| crystal | space group | case | functional | remark | result | observed |
|---|---|---|---|---|---|---|
| Hg₃Te₂Br₂ | I2₁3 | - | r2SCAN+rVV10 | - | phonon cut-off frequency ν_max 183 cm⁻¹; maximum longitudinal phonon frequency at the Gamma point 183 cm⁻¹; DOS-weighted average phonon frequency ω_av 81 cm⁻¹; Debye temperature from the mean lattice vibrational frequency 155 K; max. phononic bandgap width 37 cm⁻¹; ZPE 15.0 meV atom⁻¹ | - |
| ZrSc₄N₅ | I4/m | +0.5% biaxial strain in the (100) plane | HSE06 | - | calculated energy gap 0.00 eV | - |
| TiZnY₂O₆ | R3 | - | r2SCAN | - | phonon cut-off frequency ν_max 709 cm⁻¹; maximum longitudinal phonon frequency at the Gamma point 708 cm⁻¹; DOS-weighted average phonon frequency ω_av 336 cm⁻¹; Debye temperature from the mean lattice vibrational frequency 644 K; max. phononic bandgap width 33 cm⁻¹; ZPE 62.4 meV atom⁻¹ | - |
| a-S₅₅Sb₁₉Te₁₈Ge₈ | - | - | r2SCAN+rVV10 | a learned potential made the glass; this method failed its lab check; its conductivities tend to be low | κ at room temperature in the Allen-Feldman model 0.165 W/m·K; α(300 K) 0.125 mm²/s | - |
| barium iron tantalate (Ba₂FeTaO₆) | Fm3̄m | on the lattice of Ba2AlTaO6 | PBEsol | - | net magnetic moment μ 0.48 μ_B/atom | - |
| Cl as an interstitial at the interface of NiSi2(001) on Si(001) | - | 1.69×10¹⁴ per cm² | HSE06 | another sort of site lies lower; a lone dopant may differ; an idealized interface; the same calculation in r2SCAN failed its lab check | segregation energy relative to bulk silicon -1.87 eV; bulk-to-interface segregation energy ΔE_seg (NiSi₂ bulk reference) -4.23 eV; partition energy in NiSi₂ relative to Si 2.35 eV; change in the conduction-band Schottky barrier with dopant segregation (doped − undoped) 0.29 eV | - |
| EuMg2Al2N4 | Cm | - | r2SCAN | - | 2p orbital population per N atom (occupied states) 4.6; barycentre of the filled part of the N 2p band referenced to the valence band edge E_v -4.51 eV | - |
| Ga₂Fe₂S₅ | P3̄m1 | - | r2SCAN+rVV10 | not the ground state | formation energy per atom -0.70 eV/atom | - |
| Bi2Cu(SeO3)4 | P21/c | - | r2SCAN | - | formation energy per atom -0.99 eV/atom | - |
| RbAcPdO3 | C2/m | - | r2SCAN | - | rate of change of the band gap with pressure -0.3 meV/GPa; calculated V(dE_g/dV) 0.02 eV; calculated volume deformation potential of the minimum direct band gap -1.05 eV; incompressibility K 65.1 GPa | - |
| VNa₃Se₄ | P4̄2₁c | Ag interstitial | r2SCAN+rVV10 | - | excess volume of the cell with one added Ag atom over the pristine cell 30.7 Å3; ΔM_tot of the cell on adding one Ag atom 1 μB | - |
| SrCF | C2/m | mobile electrons | r2SCAN + SOC | - | Seebeck coefficient at room temperature and a carrier concentration of 1e+18 cm⁻³ -563 μV K⁻¹; Seebeck coefficient at room temperature and a carrier concentration of 1e+19 cm⁻³ -366 μV K⁻¹; Seebeck coefficient at room temperature and a carrier concentration of 1e+20 cm⁻³ -179 μV K⁻¹; Seebeck coefficient at room temperature and a carrier concentration of 1e+21 cm⁻³ -58 μV K⁻¹ | - |
| Sr₈BaAs₆ | R3̄ | - | r2SCAN+rVV10 | - | 5p orbital population per Ba atom (occupied states) 6.0; barycentre of the filled part of the Ba 5p band referenced to the valence band edge E_v -13.50 eV; 4s orbital population per As atom (occupied states) 1.8; barycentre of the filled part of the As 4s band referenced to the valence band edge E_v -9.30 eV; 4p orbital population per As atom (occupied states) 5.0; barycentre of the filled part of the As 4p band referenced to the valence band edge E_v -1.27 eV | - |
| D03 Fe₃Ge | - | - | r2SCAN | - | volume magnetization μ_0M 1.76 T; spin polarization at the Fermi level -47 % | saturation moment per atom 1.323 μB (saturation magnetisation) |
| Y3NiHfN5 | Cm | - | r2SCAN | - | net magnetic moment μ 0.00 μ_B/atom | - |
| Ga₃Ir₂Sc | Cmcm | - | r2SCAN | - | density of states at the Fermi level 0.35 per eV per atom | - |
| ZnRb₂GeCl₆ | R3̄ | - | r2SCAN+rVV10 | - | mean atomic volume 25.8 Å^3/atom | - |
| diamond cubic Si | Fd-3m | interstitial Fe | r2SCAN with HSE06 band edges | - | zero-phonon line for electron capture in charge state +1 0.68 eV; relaxation energy for electron capture in charge state +1 0.09 eV; mean energy of the phonons coupled to electron capture by a center of charge +1 37 meV; Huang–Rhys factor (lower bound) for electron capture in the +1 charge state 2.6; classical NMP barrier (e⁻ capture, initial charge state +1) 0.91 eV; PL peak position for radiative electron capture by the +1 charge state 0.59 eV | - |
| In₆Ba₄O₁₃ | Iba2 | - | r2SCAN | - | NLO coefficient d_powder 2.11 pm/V; largest nonlinear optical coefficient d with fundamental and second harmonic polarised in the same direction 3.35 pm/V; nonlinear optical Miller delta δ_M 0.057 pm/V | - |
| BaK₂SiTe₄ | I4̄2m | - | r2SCAN+rVV10 | - | electron effective mass in the ab plane 0.46 m0; m_e*[001] 0.32 m0 | - |
| ZnFr₄Sb₂ | R3̄m | - | PBEsol | - | lowest zone-centre optic mode frequency (negative when imaginary) 18.88 cm⁻¹ | - |
| cubic perovskite rubidium manganese fluoride | - | - | PBE+U | - | cell parameter a 4.326 angstrom | a = 4.242 Å (cubic perovskite) |
| Rb3AgPb2F9 | P-3m1 | - | r2SCAN | - | mean atomic volume 20.0 Å^3/atom | - |
| Al₂MoTi₃ | P4/mmm | on the lattice of Ti3MoGa2 | r2SCAN+rVV10 | - | D(E) averaged from about 0.2 eV below to about 0.2 eV above E_F 0.604 states/eV per atom | - |
| CuPdSr₂As₂ | P6̄m2 | - | SCAN | - | mean atomic volume 22.9 Å^3/atom | - |
| Cu₃Y₂Si | Pmm2 | - | r2SCAN | - | mean Y Bader volume 15.4 Å3; mean Cu Bader volume 19.2 Å3; mean Si Bader volume 21.8 Å3 | - |
| BiLi₂RbBr₃Cl₃ | P1 | - | r2SCAN | - | electron effective mass 1.07 m0 | - |
| RuMnV | I4mm | - | r2SCAN | - | real part of the dielectric constant at a wavelength of 633 nm 6.7; imaginary part of the relative permittivity at 633 nm 39 | - |
| Cd₂HgS₃ | Cmc2₁ | S-on-Cd antisite | HSE06 | further charges may be stable | charge-state transition level (+/2+) referenced to the VBM 0.53 eV; charge-state transition level (+/2+) under the CBM 1.08 eV; charge-state transition level (0/+) referenced to the VBM 0.75 eV; charge-state transition level (0/+) under the CBM 0.86 eV | - |
| C2H5N3OS | P21/c | - | r2SCAN+rVV10 | - | average on-site force constant of C 845 N/m; average on-site force constant of H 247 N/m; average on-site force constant of O 457 N/m; average on-site force constant of N 816 N/m; average on-site force constant of S 201 N/m | - |
| GaNiS₂ | P4̄m2 | - | r2SCAN | - | net magnetic moment μ 0.25 μ_B/atom | - |
| DyTaO₄ on top of 4H-SiC | - | - | r2SCAN with hybrid band edges | a learned potential made the glass; 4f levels left out | valence band discontinuity ΔE_v (positive if higher in 4H-SiC) 2.337 eV | - |